Simulation summary

Rb2KTlBr4 (P2/m); r²SCAN+rVV10; principal component of the electric field gradient at the potassium site: 0.29 ×10²¹ V/m²; quadrupole asymmetry parameter for potassium: 0.11; unsigned quadrupole coupling constant (QCC) of K: 0.420 MHz; highest pure quadrupole resonance frequency of potassium: 0.211 MHz; principal component of the electric field gradient at the thallium site: 1.18 ×10²¹ V/m²; quadrupole asymmetry parameter for thallium: 0.71
chalcopyrite AgAlS2 (I-42d); HSE06 hybrid DFT; calculated band-gap energy: 3.17 eV [observed: band gap 3.13 eV (single crystal, room-temperature gap)]
Al7BN8 (Cm), Sn on Al's site, site 4b at 0.34 0.24 0.17; r²SCAN with HSE06 band edges; ZPL (h⁺ capture at q = 0): 3.88 eV; lattice reorganization energy λ (h⁺ capture, initial q = 0): 1.28 eV; avg. phonon energy (h⁺ capture at q = 0): 71 meV; Huang–Rhys factor (lower bound) for hole capture in the 0 charge state: 18.0; classical hole capture barrier from the configuration coordinate diagram (initial charge 0): 1.32 eV; peak emission energy E_em for hole capture at charge 0 (if radiative): 2.60 eV
ytterbium(II) iodide (No. 164); r²SCAN+rVV10; Bader partial charge averaged over Yb sites: 1.48 e; Bader partial charge averaged over I sites: -0.74 e
CdHgTe₂ (No. 122); DFT (PBEsol) (remark: doubtful: two programs disagree under PBEsol); α_V/3 (300 K): 4.799 ppm/°C
bixbyite In2O3 (Ia-3), vacancy of In next to interstitial H; r2SCAN meta-GGA (remark: the host may rearrange around v_In–H_i(+1)); binding energy of the complex for V_In⁰ + Hᵢ⁺¹ ⇌ (V_In–Hᵢ)⁺¹ (energy cost of separating the pair): 1.35 eV
AgAl₃Sc₆ (No. 11); r2SCAN meta-GGA; total magnetic moment per atom: 0.00 μ_B/atom
CoCu₂Ni (No. 160); r2SCAN meta-GGA; E_form: 0.05 eV/atom
A15 V3Au (Pm-3n), -0.5% uniaxial strain along [001]; r2SCAN meta-GGA; cell volume per atom: 14.2 Å³/atom [observed: unstrained V3Au (Pm-3m): volume 15.57 Å³/atom (diffraction)]
AuRh₆Sc₅ (No. 71); r2SCAN meta-GGA; bare intraband plasma frequency ħω_p: 4.06 eV; unscreened plasma energy (minimum over polarisation directions): 3.68 eV; lowest volume plasmon energy E_p: 10.62 eV; localised surface plasmon Q factor (−ε_1/ε_2) for 633 nm light: 0.16; total solar absorptance of an opaque surface: 44 %; fraction of daylight transmitted by a 10-nm-thick film: 33 %
CuNi₄Zn₇ (No. 2); r2SCAN meta-GGA; Ni 3d partial density of states at the Fermi level per eV per Ni atom: 0.62; Cu 3d partial density of states at the Fermi level per eV per Cu atom: 0.053; Zn 3d partial density of states at the Fermi level per eV per Zn atom: 0.010
BaZnF4 (Pnma); r²SCAN shifted to the HSE06 gap; RI (long-wavelength limit): 1.52; ε_∞: 2.32; RI at 589 nm: 1.53; Δn(λ → ∞): 0.014; birefringence (λ = 589 nm): 0.015; constringence: 92 [observed: BaZnF4 (Cmc21): refractive index 1.49 (at 1060 nm, least principal value)]